Simulation summary

r²SCAN with HSE06 band edges run on ZnCN2 in I-42d, S on N's site, in equilibrium with the phases into which the crystal would decompose (remark: further charges may be stable) finished: ΔH_f (E_F = E_VBM + E_g/2) = 3.29 eV
an estimate of Ce³⁺'s light (r²SCAN+U ΔSCF and a learned potential's force constants, scaled to measurement) run on Li3LuBr6 in C2, monoclinic finished: estimated Ce³⁺ 5d–4f photoluminescence (PL) energy = 3.34 eV
r²SCAN with HSE06 band edges run on In7GaO12 in C2/c, monoclinic, substitutional magnesium impurity at the indium site (MgIn), 4a site, fractional coordinates 0, 0, 0, growth limit where the defect forms most readily (remark: further charges may be stable) finished: ΔE_f(q = +1) with the Fermi energy at the VBM = 2.31 eV, ΔE_f(q = 0) with the Fermi energy at the VBM = 2.23 eV, ΔE_f(q = -1) with the Fermi energy at the VBM = 3.06 eV
r2SCAN run on D022-TiGa3 in I4/mmm finished: intraband plasma frequency Ω_p = 4.8 eV, v_F,rms = 0.65 ×10⁶ m/s, ħω_ln = 19 meV, ħω̄_2 = 22 meV, λ⟨ω²⟩ = 110 meV², phonon energy at which the cumulative electron-phonon coupling λ(ω) reaches half its total = 19 meV
r2SCAN run on ScCuSi3 in P2/m, monoclinic (remark: metallic, and in good metals electrons carry most of the heat) finished: bulk/shear modulus ratio = 1.66, longitudinal sound velocity v_L = 7.06 km s⁻¹, shear wave velocity = 4.08 km s⁻¹, average sound velocity = 4.53 km s⁻¹, Debye characteristic temperature = 538 K, minimum lattice contribution to the thermal conductivity = 1.3 W/m·K
HSE06 with spin–orbit coupling run on CuIn2PS2 in I-4m2, tetragonal, valence-band holes finished: (S²σ/τ)_max at T = 300 K = 14 ×10¹⁰ W/(m K² s), (S²σ/τ)_max at T = 600 K = 37 ×10¹⁰ W/(m K² s), (S²σ/τ)_max at T = 900 K = 57 ×10¹⁰ W/(m K² s)
r²SCAN+rVV10 run on Tl3Er2SbS6 in C2/m finished: Bader volume averaged over Tl sites = 29.1 Å^3, Bader volume averaged over Er sites = 14.9 Å^3, Bader volume averaged over Sb sites = 19.8 Å^3, Bader volume averaged over S sites = 27.8 Å^3
HISS run on Ac2SiBr2 in P-3m1, trigonal, 2D sheet, 3 ML finished: computed band-gap energy = 1.00 eV